First-principles data

Formula, Symmetry, Case, measured, Theory, Remark, Result
cubic NaTl(001) slab, Fd-3m, 3.7 Å thick film, -, PBEsol, doubtful, "near-Fermi-level density of states (DOS, window half-width ≈ 0.2 eV) 0.555 states/eV per atom"
Cs2PbSe3, Cmce, -, -, r2SCAN, -, formation energy from the elements -0.92 eV per atom
tetragonal ordered Sc0.5In0.5N, P4/mmm, under +3.6% shear between [001] and [110], -, PBEsol, -, longitudinal wave velocity of the polycrystalline aggregate 7.363 km/s; S-wave velocity of the polycrystalline material 4.289 km/s; elastic-constant Debye temperature T_D 620.9 K
rhombohedral LiSbBr4, R-3m, "neutral vacant Br site (next to 3 Li), 24-atom cell, chemical potentials of the pure elements", -, LDA, doubtful: it includes the strain energy of another functional's geometry, ΔE_f -1.43 eV
trigonal NiCuAl, P3m1, -, -, PBEsol, -, bulk modulus B 152 GPa
Tl2NiCoCl6, P4/mmm, -, -, r2SCAN+U+rVV10, -, atomic volume 22.6 Å^3/atom
orthorhombic ScPd2CuAu6, Cmmm, -, -, r2SCAN, -, density 15.09 g/cm3; cohesive energy (E_coh) 3.99 eV per atom; Fermi-level density of states 0.29 per eV per atom
tetragonal InVO4, I-4m2, -, -, PBE, -, formation energy from the elements -1.87 eV per atom
tetragonal HfZnAl2, P4/mmm, -, -, r2SCAN, -, ρ(300 K) 6.3 μΩ cm
ScZnAl, P63mc, -, -, r2SCAN, -, density 4.25 g/cm3; decomposition energy (negative if stable) -12 meV per atom; cohesive energy (E_coh) 3.52 eV per atom; Fermi-level density of states 0.24 per eV per atom
monoclinic CoF3, C2/c, -, CoF3 (R-3c): Néel temperature 460 K, "r2SCAN+U fit to orders, Monte Carlo", -, T_N (fit to magnetic configurations) 369 K
CuAu-ordered CuGaS2, P-4m2, -, "CuGaS2 (gallite, I-42d): density 4.35 g/cm³ (calculated from X-ray cell)", r2SCAN+rVV10, -, density 4.47 g/cm3; decomposition energy (negative if stable) 10 meV per atom; cohesive energy (E_coh) 4.03 eV per atom
tetragonal MgNi2Be2, I4/mmm, -, -, r2SCAN, -, density 4.62 g/cm3; cohesive energy (E_coh) 3.83 eV per atom; Fermi-level density of states 0.185 per eV per atom
monoclinic NaBiP2S6, P21, -, -, HSE06, -, calculated E_gap 2.98 eV
Cu3Au-type Nb3Si, -, -, -, PET-OMAD-S (machine-learned potential), doubtful: the cell is unstable against strain in DFT, C11 146.0 GPa; C12 194.0 GPa; C44 110.5 GPa
FeSi-type MnSi, -, -, density 5.9 g/cm³ (cubic), r2SCAN, -, density 5.83 g/cm3; decomposition energy (negative if stable) -16 meV per atom; cohesive energy (E_coh) 4.28 eV per atom; Fermi-level density of states 0.25 per eV per atom
monoclinic Pb2HgO2F2, C2/m, -, -, r2SCAN+rVV10, -, calculated E_gap 2.88 eV
tetragonal CsCo2S2, I4/mmm, "double counting: fixed, kelvin: 600", -, PBEsol+DMFT at 600 K with a fixed double counting, -, "minimum of the magnetic-ion character at the VBM and at the CBM (DMFT, 0 if gapless or if the gap is set by a wide band) 0.0 %; average long-lived magnetic moment of the Co atoms from DMFT 1.4 Bohr magnetons"
wulfenite (PbMoO4), I41/a, -, volume 14.88 Å³/atom (diffraction), r2SCAN+rVV10, -, atomic volume 14.7 Å^3/atom
orthorhombic GeS, Pnma, -, -, a fit to the RPA's screening (on r2SCAN's bands), -, range-separation parameter of the model dielectric function 1.24 Å⁻¹
rhombohedral ordered In0.5Ga0.5S, R3m, "sheet, 4 monolayers", -, PBE+D3(BJ), -, cleavage energy 0.30 J m-2
CePd6Bi, P4/mmm, -, -, a learned potential, -, "ΔE (lowest other structure found in a search minus this crystal, both relaxed by MLIP only) -7 meV per atom"
Y4ScSi3, P-31m, "wavelength: 633, thickness: 10", -, r2SCAN, -, lowest principal plasma energy 1.76 eV; power reflection coefficient at 633 nm 49 %; localized surface plasmon resonance quality factor −ε_1/ε_2 at 633 nm 0.00; CIE 1976 lightness (L*) 74; CIELAB a* 1; b* value 0.00
In2AlPAs2, I-4m2, on the lattice of In2GaPAs2, -, PBEsol, -, average nearest-neighbor distance 2.511 Å; mean Al-site bond distance (CN = 4) 2.476 Å
ordered InSe0.5S0.5, -, "neutral vacant S site in a sheet, 36-atom simulation cell", -, PBE+D3, doubtful, ionisation energy 5.73 eV
tetragonal Ti2Cd, I4/mmm, (001) in-plane biaxial strain of +1.6%, -, vdW-DF-C09, -, calculated E_gap 0.00 eV
monoclinic Ca4SbI5, C2/m, spin-paired calculation, -, r2SCAN+rVV10, -, density 4.02 g/cm3; cohesive energy (E_coh) 3.61 eV per atom
GaAlN2, R3m, +1.6% biaxial strain in the (0001) plane, -, PET-MAD-S 1.6 (machine-learned potential), -, strain energy E_s 8.219 meV per atom; avg. in-plane stress (+ = tension) 7.316 GPa
tetragonal W2NiB2, P4/mbm, -, -, r2SCAN, -, density 14.43 g/cm3; decomposition energy (negative if stable) 91 meV per atom; cohesive energy (E_coh) 6.96 eV per atom; Fermi-level density of states 0.35 per eV per atom
triclinic Sc2AlIn3N6, P1, -, -, PBE, -, lattice constant a 6.019 Å; lattice constant b 6.028 Å; lattice parameter c 6.527 Å; density 5.188 g/cm3; average nearest-neighbor distance 2.037 Å; shortest In–neighbor distance in the first coordination shell 2.141 Å
rhombohedral HfSiC2, R3m, (0001) in-plane biaxial strain of -1.2%, -, r2SCAN, doubtful, electron effective mass m* 0.63 mₑ
InYNAs, P3m1, -, -, r2SCAN, -, calculated E_gap 1.27 eV